DFT-r2SCAN run on Lu2RhSn6 (space group Cmmm) finished: magnetization M = 0.0 μ_B/atom
DFT-r2SCAN run on Ta4GaC3 (space group R-3m) finished: volume per atom = 13 Å3/atom
DFT-PBE run on LiMn3Fe3P4 (space group P-6m2) finished: heat of formation = -0.6 eV atom⁻¹
RPBE+D3 run on CsAu (space group Pm-3m), +1.2% biaxial strain in the (110) plane (remark: doubtful) finished: conduction-band effective mass = 0.32 m0
DFT-HSE06 run on Na2S (space group P63/mmc) finished: magnetization M = 0.0 μ_B/atom
DFT-r2SCAN run on ZrCoP (space group Pnma) finished: magnetization M = 0.0 μ_B/atom
optB88-vdW run on CsCl-type rhodium aluminide finished: D(E) averaged from about 0.2 eV below to about 0.2 eV above EF = 0.310 states/eV per atom, Fermi velocity averaged over the Fermi surface = 5.088 10⁵ m/s
r2SCAN+rVV10 run on lead fluoride (space group I-42m) finished: magnetization M = 0.0 μ_B/atom
DFT-PBEsol run on HfWO4 (space group P2_1) (remark: doubtful) finished: Voigt–Reuss–Hill shear modulus = 102.6 GPa, E_VRH = 271.7 GPa, polycrystalline Poisson's ratio ν (Hill average) = 0.324, polycrystalline longitudinal elastic wave velocity vl = 5.995 km s⁻¹, polycrystalline shear wave velocity = 3.058 km s⁻¹, θD from elastic constants = 462.2 K
DFT-r2SCAN run on Na4Ba3SrH12 (space group Pm) finished: computed energy band gap = 3.3 eV
PET-MAD-S 1.6 (machine-learned potential) run on Y4Al4Ge3Si (space group Amm2), ε_biax = +3% in the (001) plane finished: volume per atom = 21 Å3/atom
DFT-r2SCAN run on lanthanum tungsten nitride (space group R3m) finished: computed energy band gap = 1.0 eV [experimental value: LaWN3 (R3c): band gap = 1.2 eV (powder)]
DFT-r2SCAN run on InGeSbO6 (space group P312) finished: DOS effective mass of electrons mde = 0.24 m0, electron effective mass in the lightest direction = 0.23 m0, heaviest principal electron mass = 0.26 m0, energy separation to the next conduction band at the CBM = 4.49 eV, hole DOS mass = 14.82 m0, smallest principal effective mass of holes = 1.62 m0
GLLB-SC run on BeSO4 (space group I-4), -1.2% biaxial strain in the (001) plane finished: conduction-band effective mass = 0.65 m0
DFT (LDA) run on CaMg2As2 (space group P-3m1) finished: volume per atom = 22 Å3/atom [experimental value: volume = 23.26 Å³/atom (diffraction)]
DFT-r2SCAN run on CrBe3 (space group P6_3/mmc), ISPIN = 1 finished: computed energy band gap = 0.0 eV
r2SCAN+rVV10 run on vanadium pentoxide (space group P4/nmm) finished: volume per atom = 13 Å3/atom [experimental value: V2O5 (Pmmn): volume = 12.80 Å³/atom (292 K, diffraction)]
DFT (LDA) run on half-Heusler HfNiSi (remark: without LO-TO splitting) finished: highest Γ-point phonon frequency = 316 cm^-1
DFT-r2SCAN run on BaPd2P (space group P4/nmm) finished: calculated density = 6.87 g/cm3, cohesion energy = 4.30 eV atom⁻¹, total DOS at the Fermi energy = 0.31 per eV per atom
DFT-r2SCAN run on YCuAl3 (space group I4mm) finished: calculated density = 4.30 g/cm3, E_hull (compound itself excluded from the hull) = -8 meV/atom, cohesion energy = 4.25 eV atom⁻¹, total DOS at the Fermi energy = 0.26 per eV per atom
r2SCAN+U run on NiMnOF2 (space group P-1) finished: heat of formation = -2.1 eV atom⁻¹
DFT-r2SCAN run on CuTlSe2 (space group I-42d) finished: computed energy band gap = 0.0 eV
Boltzmann equation in PET-MAD, on a structure that the potential relaxed and DFT didn't run on Ba2CaInBi3 (space group Cmce), temperature: 300 finished: mean lattice thermal conductivity κL at room temperature (BTE, machine learning potential) = 0.48 W m⁻¹ K⁻¹, lattice thermal conductivity along the most conductive direction at room temperature from the Boltzmann transport equation with a machine-learned potential = 0.57 W m⁻¹ K⁻¹, κL along the lowest-κ direction at room temperature (MLIP, BTE) = 0.41 W m⁻¹ K⁻¹, κL,max/κL,min at room temperature (MLIP, BTE) = 1.41, orientation-averaged phonon thermal conductivity at room temperature excluding phonon-isotope scattering (BTE with MLIP force constants) = 0.48 W m⁻¹ K⁻¹, average fractional linewidth Γ/ω at room temperature from the phonon BTE with an ML potential = 4.6 %
DFT-r2SCAN run on LiSc3C4 (space group Immm) finished: volume per atom = 12 Å3/atom
DFT-PBEsol run on Mo2RuCu (space group P4mm) finished: volume per atom = 14 Å3/atom
r2SCAN+rVV10 run on K2SiP2 (space group Ibam) finished: heat of formation = -0.6 eV atom⁻¹
DFT-HSE06 run on orthorhombic cadmium stannate finished: computed energy band gap = 2.1 eV
DFT (LDA) run on WVSe2Te2 (space group P3m1) finished: D(E) averaged from about 0.4 eV below to about 0.4 eV above EF = 0.414 states/eV per atom, degree of spin polarisation around EF = -14.83 %, highest spin moment of any atom = 0.586 Bohr magnetons
vdW-DF-cx run on PdCl2 (space group R-3m) (remark: doubtful) finished: D(E) averaged from about 0.4 eV below to about 0.4 eV above EF = 1.463 states/eV per atom
r2SCAN+rVV10 run on KAs4O6(N3) (space group P6/mmm) finished: magnetization M = 0.0 μ_B/atom
r2SCAN+rVV10 run on KBiF4 (space group P4/mmm) finished: calculated density = 5.57 g/cm3, E_hull (compound itself excluded from the hull) = 35 meV/atom, cohesion energy = 3.98 eV atom⁻¹
DFT-PBEsol run on PtSe2, sheet (remark: without LO-TO splitting) finished: highest Γ-point phonon frequency = 231 cm^-1